Al2CdY (space group P4/mmm) by r2SCAN → volume 20.7 Å³ per atom
gallium arsenide, (001) biaxial strain, ε = +1.5% by PBE → volume 24.1 Å³ per atom; vs experiment: unstrained GaAs (F-43m): volume 22.59 Å³/atom (diffraction)
YBiTeS2 (space group R3m) by r2SCAN+rVV10 → calculated band gap 1.54 eV
Au2KSi2 (space group I4/mmm) by the learned potential PET-MAD, at its own relaxed structure and not DFT's → volume in a learned potential, at its own relaxed structure 20.38 Å³ per atom, formation energy in a learned potential, at its own relaxed structures -0.133 eV per atom, energy above rivals in a learned potential, at its own relaxed structures 152 meV per atom
Sc2K2Se3S (space group Pm) by perturbation theory for the dielectric response (r2SCAN) → electronic permittivity behind the polarons 5.67
ZnCu2O4 (space group Fd-3m), nonmagnetic calculation by r2SCAN → formation energy -0.79 eV per atom
PtHgSe3 (space group C2/m) by r2SCAN+rVV10 → mass that the first step takes up as O2 3.6 %
AlEr2Si2 (space group Immm) by r2SCAN → volume 19.6 Å³ per atom; vs experiment: volume 19.56 Å³/atom (diffraction)
YAlSi2 (space group P-3m1) by r2SCAN → density 3.63 g/cm³, energy above competing phases 13 meV/atom, cohesive energy 4.75 eV/atom, states at Fermi level 0.26 per eV per atom
CuAl2-type NiTa2, (101) surface, 3.8 Å thin film by LDA → mean distance to the nearest neighbour 2.463 Å, distance between the film's outermost nuclei 2.192 Å, shortest distance between two atoms 2.403 Å
PbSrTi2O6 (space group Fm-3m) by LDA → calculated smallest direct gap 1.909 eV
In2AlCu3O6 (space group C2/m) by revPBE+D3 (remark: doubtful: it includes the strain energy of another functional's geometry) → energy of mixing from CuAlO2 and CuInO2 in the R-3m structure 30.97 meV/atom
platinum by PBEsol → volume 15.0 Å³ per atom; vs experiment: volume 15.09 Å³/atom (diffraction)
Al2PAs (space group P-4m2), (001) biaxial strain, ε = +4.5% by PBEsol → strain normal to the (001) plane -4.887 %
Os2TbSiC (space group Cmcm) by r2SCAN (remark: 4f levels left out) → calculated band gap 0.00 eV
PdSeS (space group Pca21) by vdW-DF3-opt2 → volume 20.2 Å³ per atom
Ta2SnNaS4 (space group P3m1) by r2SCAN → formation energy -1.15 eV per atom
platinum dioxide (space group C2/m) by r2SCAN → density 9.64 g/cm³, energy above competing phases 42 meV/atom, cohesive energy 4.37 eV/atom; vs experiment: PtO2 (P-3m1): density 10.2 g/cm³
CoSr2O3 (space group C2/m) by r2SCAN+U → density 5.28 g/cm³, energy above competing phases 3 meV/atom
calcium cyanamide (space group R-3m) by PBEsol, Reuss's bound at 300 K → Reuss bulk modulus at 300 K by PBEsol 65.8 GPa
InCd2LuS4 (space group P-3m1) by DD-r2SCANH with spin-orbit coupling → calculated band gap 2.22 eV
zinc oxide, at a pressure of 8 GPa by GLLB-SC → electron effective mass 0.24 electron masses; vs experiment: ZnO (P63mc) at ambient pressure: electron mass 0.3 m_e
indium(I) iodide (space group Cmcm), at a pressure of 4 GPa by PET-OMAD-S (machine-learned potential) → volume 30.0 Å³ per atom; vs experiment: InI (Cmcm) at ambient pressure: volume 37.35 Å³/atom (diffraction)
KI3Cl2 (space group C2) by HSE06 → calculated band gap 2.79 eV
magnesium thiogallate (space group I-4) by r2SCAN → strongest Raman line above 50 cm⁻¹ 213 cm⁻¹, scattering efficiency of the strongest Raman line above 50 cm⁻¹ 778.3 10⁻⁹ per cm and steradian, scattering efficiency of all the Raman lines above 50 cm⁻¹, longitudinal ones aside 1323.7 10⁻⁹ per cm and steradian, share of the strongest Raman line in the area of all above 50 cm⁻¹, longitudinal ones aside 59 %, highest vibration at Γ, without the longitudinal shift 368 cm⁻¹
Sn4Ba (space group I-4m2) by r2SCAN → density 5.56 g/cm³, energy above competing phases 272 meV/atom, cohesive energy 3.16 eV/atom, states at Fermi level 0.66 per eV per atom
Tl2TeBr6 (space group P4/mnc) by r2SCAN → electronic permittivity 5.15
strontium trisulfide (space group Aea2) by PBE → density 2.96 g/cm³, energy above competing phases 56 meV/atom, cohesive energy 3.72 eV/atom
MnMgN2 (space group I-42d) by r2SCAN → volume 11.5 Å³ per atom
ErTlTe2 (space group R-3m) by r2SCAN+rVV10 → formation energy -1.21 eV per atom
sodium yttrium fluoride (space group P3) by HSE06 → calculated least direct gap 9.95 eV
TiHoNaO4 (space group P-421m), temperature: 300 by r2SCAN → lattice thermal conductivity in its best direction at 300 K by the Boltzmann equation in r2SCAN 3.06 W/(m K), mean lattice thermal conductivity with one isotope of each element at 300 K by the Boltzmann equation in r2SCAN 2.45 W/(m K), share of the heat-carrying phonons' scattering that is by four-phonon collisions at 300 K by the Boltzmann equation in r2SCAN 13 %, free path beyond which half of the heat is carried at 300 K by the Boltzmann equation in r2SCAN 17.9 nm, lattice thermal conductivity along a at 300 K by the Boltzmann equation in r2SCAN 3.06 W/(m K), lattice thermal conductivity along b at 300 K by the Boltzmann equation in r2SCAN 3.06 W/(m K)